Computed values

When Na3Pr2HoSe6 (space group C2/m) is calculated with r²SCAN+rVV10, the volume is 26.5 Å³/atom.
When the magnesium rhodium arsenide Mg<sub>4</sub>Rh<sub>7</sub>As<sub>6</sub> (space group Im-3m, #229) is calculated with r²SCAN, the volume is 15.5 Å³/atom. Experiment gives it a volume of 15.43 Å³/atom (diffraction).
When NaBeVS3 (space group Cmcm) is calculated with r²SCAN, the volume is 17.6 Å³/atom.
We ran HSE06 on AcLaTl2Te3Se (space group C2/m) (Cm order with 42% unlike pairs) and found that its volume is 38.2 Å³/atom.
We ran PET-OMat-S (machine-learned potential) on the nickel lithium arsenide NiLiAs (space group F-43m, #216) and found that its volume is 14.3 Å³/atom.
When C<sub>11</sub>H<sub>12</sub>O<sub>2</sub> (space group P-1, #2) is calculated with r²SCAN+rVV10, the volume is 8.3 Å³/atom.
We ran r²SCAN on Sr3YB24 (space group Pmmm) and found that its volume is 10.3 Å³/atom.
We ran PBEsol on Ba2LuWO6 (space group P4/mmm) (+1% uniaxial strain along [100]) and found that its volume is 14.4 Å³/atom.
When Cl4 F2 Rb2 Ta1 (space group C2/m, #12) is calculated with r²SCAN+rVV10, the volume is 25.2 Å³/atom.
When the Sr-Pd-Cu compound Sr<sub>2</sub>Pd<sub>2</sub>Cu (space group Immm, #71) is calculated with r²SCAN, the volume is 23.1 Å³/atom.
When orthorhombic SnSe (space group Pnma, #62) is calculated with vdW-DF-cx, the volume is 26.2 Å³/atom. In experiments on SnSe (Fm-3m), the volume is 27.27 Å³/atom (diffraction).
When Co16Al15B (space group C2/m) is calculated with r²SCAN, the volume is 11.1 Å³/atom.
We ran HSE06+D3 on SnCl4 (space group I-42m) and found that its volume is 34.4 Å³/atom.
When Br4 Cl1 I1 La2 (space group Amm2, #38) (4 GPa) is calculated with r²SCAN, the volume is 28.7 Å³/atom.
When Ca2 Cl3 F1 (space group Pmn2<sub>1</sub>, #31) is calculated with r²SCAN, the volume is 21.3 Å³/atom.
We ran HSE06+D3 on InGeSe (space group P-3m1) and found that its volume is 26.3 Å³/atom.
We ran mBEEF on In4NP2As (space group Pmm2) and found that its volume is 23.5 Å³/atom.
We ran PBEsol on Ga3 In1 P2 Sb2 (space group Cmm2, #35) and found that its volume is 25.5 Å³/atom.
When Cl1 Ge1 H3 (space group Cmc2<sub>1</sub>, #36) (4 GPa) is calculated with r²SCAN+D3(BJ), the volume is 12.6 Å³/atom.
When the Nb-V-Au compound Nb<sub>2</sub>VAu<sub>2</sub> (space group I4/mmm, #139) is calculated with HSE06, the volume is 16.6 Å³/atom.
We ran r²SCAN on the Zr-In-Sn compound ZrInSn<sub>2</sub> (space group P4/mmm, #123) and found that its volume is 23.5 Å³/atom.
We ran r²SCAN on the niobium cobalt germanide NbCoGe (space group P4/nmm, #129) and found that its volume is 14.1 Å³/atom.
We ran PBEsol on Ga1 In3 P2 Sb2 (space group C2, #5) and found that its volume is 28.1 Å³/atom.
We ran SevenNet-0 (machine-learned potential) on the Sr-Cd-Al compound SrCd<sub>3</sub>Al<sub>2</sub> (space group P6/mmm, #191) and found that its volume is 24.2 Å³/atom.